First-principles data

According to r2SCAN meta-GGA, ordered Cs0.2Li0.8Br0.2Cl0.8 in Amm2, No. 38 has a ρ_calc of 2.62 g cm⁻³, an energy relative to competing phases of 13 meV/atom and an E_coh per atom of 3.40 eV/atom.
According to Stillinger-Weber (force field), wurtzite ZnS in P6_3mc, No. 186 (ε_[0001] = +0.8%, uniaxial) has a V/N of 19.8 A^3/atom. When unstrained ZnS (P63mc) is measured, the volume is 19.81 Å³/atom (diffraction).
At the r2SCAN meta-GGA level, A15 Mo3Ir shows a ρ_calc of 13.01 g cm⁻³, an energy relative to competing phases of 75 meV/atom, an E_coh per atom of 6.10 eV/atom and a density of states at the Fermi energy of 1.10 per eV per atom.
At the r2SCAN meta-GGA level, Zr2Ni3Rh3 in Pmmm, No. 47 shows a largest site-resolved magnetic moment of 0.55 μ_B, a magnetisation μ0M of 0.19 T, an abs(P(EF)) of 44 % and an energy of the lowest non-ferromagnetic order relative to the ferromagnetic state of 50 meV per magnetic atom.
According to PBE0, rock-salt CaO in Fm-3m (at 20 GPa) has a calculated band gap of 6.36 eV. Measurements on CaO (Fm-3m) at ambient pressure find a band gap of 6.9 eV (direct, optical).
According to vdW-DF2, a 2D sheet of TaS2 in R-3m, No. 166 (2L) has a DOS within ~0.2 eV of EF of 0.518 states/eV per atom.
At the DFT (PBEsol) level, delafossite CuAlO2 in R-3m, No. 166 shows a V/N of 9.9 A^3/atom. Experimentally, it has a volume of 10.04 Å³/atom (diffraction).
According to DFT (PBEsol), CSi7 in P3m1 has a V/N of 17.5 A^3/atom.
According to r2SCAN meta-GGA, CsNaPdH2 in Cmcm, No. 63 has a V/N of 20.9 A^3/atom.
According to r2SCAN meta-GGA, Co2InSe2 in I4/mmm, No. 139 has a ρ_calc of 6.36 g cm⁻³, an energy relative to competing phases of 217 meV/atom, an E_coh per atom of 3.57 eV/atom and a density of states at the Fermi energy of 0.48 per eV per atom.
According to r2SCAN+rVV10, BaSbO2(OH)3 in P1 has a ΔEf of -1.75 eV/atom.
According to DFT (PBEsol), LiZnPS4 in I-4, No. 82 has a lowest optical-branch frequency at the BZ center (negative for an imaginary mode) of 79.18 cm^-1, an average κL at room temperature of 3.846 W/m-K, an in-plane (⊥ c) lattice thermal conductivity at room temperature of 3.542 W/m-K, a c-axis component of the lattice thermal conductivity tensor at room temperature of 4.453 W/m-K and an isotopically pure lattice thermal conductivity κ_pure at room temperature, averaged over x, y and z of 3.877 W/m-K.
At the r2SCAN meta-GGA level, YbAl3 in Pm-3m, No. 221 shows a minimum over directions of the r2SCAN phonon-limited resistivity ρ at room temperature of 9.78 micro-ohm cm.
According to DFT (PBEsol), As-site Te (site 3 of 5) in ordered In0.8Ga0.2As in R3m, No. 160 (on 1 of 20 sublattice sites) has a calculated HOMO-LUMO gap of 0.000 eV.
At the rSCAN level, La2ScInO6 in Fm-3m, No. 225 shows a calculated lowest direct bandgap of 3.299 eV.
According to DFT (PBEsol), MgPtSi in F-43m, No. 216 (wavelength: 633, thickness: 10) has a mean absorption cross section per unit volume of a small sphere in water at wavelengths from 400 to 700 nm of 41.1 μm² per μm³, a mean absorption cross section per unit volume of a small sphere in water at wavelengths from 700 to 1350 nm of 2.0 μm² per μm³ and a mean interband contribution to Im ε between 800 and 2500 nm of 21.2.
At the r2SCAN+U level, CaLaCrO4 in Cmc2_1, No. 36 shows a largest site-resolved magnetic moment of 2.31 μ_B, a magnetisation μ0M of 0.00 T and an energy of the lowest non-ferromagnetic order relative to the ferromagnetic state of -90 meV per magnetic atom.
At the r2SCAN meta-GGA level, Li2MgCl4 in Cmmm shows a ΔEf of -2.11 eV/atom.
According to DFT (PBEsol), ε-HfH2 (-1.6% biaxial strain parallel to (001)) has an out-of-plane strain normal to (001) of 2.372 %.
According to optB86b-vdW, TlPd2Se3 in P-3m1, No. 164 has a ΔEf of -0.38 eV/atom.
At the PBEsol+DMFT at 600 K with a fixed double counting level, Re3MnRu in C2/m, No. 12 (double counting: fixed, kelvin: 600) shows a magnetic-ion contribution to the states at the poorer edge of the DMFT gap (0 if there is no gap or a wide band sets it) of 0.0 %.
According to HSE06 hybrid DFT, CsSrBi in P6_3/mmc, No. 194 has a calculated band gap of 0.76 eV.
According to r2SCAN+U, LiNi2MnO4 in P2/c has a V/N of 9.0 A^3/atom.
At the CHGNet 0.3.0+D3(BJ) (machine-learned potential) level, a sheet of BiSbSe3 in Cm (2 layers) shows a cleaving energy of 0.47 J/m2.
According to r2SCAN, for the best-conducting or the mean polarisation, CaNbO3 in Imma, No. 74 has an energy ħω_pl of the lowest plasma resonance (highest-conductivity or mean polarisation) of 2.22 eV.
At the a model fitted to full electron-phonon transport (PBEsol, on bands fitted to HSE06's) level, CsScO2 in P6_3/mmc, No. 194 (carriers: electrons) shows a peak directionally averaged thermoelectric power factor for electrons, predicted by a model fit to full matrix elements of 8.4 μW/(cm K²).
According to r2SCAN+rVV10, NaLi2AlAs2 in I-42d, No. 122 has a ΔEf of -0.72 eV/atom.
According to r2SCAN+rVV10, SiP in P6_3/mmc, No. 194 has an incompressibility of 43 GPa.
According to r2SCAN+rVV10, NbGeSb in P4/nmm, No. 129 has a ΔEf of -0.41 eV/atom.
At the r2SCAN meta-GGA level, HfRuGa3 in Pm-3m, No. 221 shows a ρ_calc of 10.19 g cm⁻³, an energy relative to competing phases of 58 meV/atom, an E_coh per atom of 4.71 eV/atom and a density of states at the Fermi energy of 0.42 per eV per atom.
At the VASP (PBEsol with hybrid band edges) level, GaSb containing 10^18 Zn atoms/cm³, grown at 400 °C and anion richness 0.5 (0 = anion-poor, 1 = anion-rich) shows a base-10 logarithm of the hole concentration per cm³ of 18.01, a log10 of the compensating charge concentration in cm⁻³ of 12.5, a solid solubility as log10(atoms/cm³) of 19.96 and a μ − μ_sat of -0.591 eV.
At the DFT (PBEsol) level, WC-type NbN shows a V/N of 10.7 A^3/atom. Experimentally, NbN (P-6m2) has a volume of 10.44 Å³/atom (diffraction).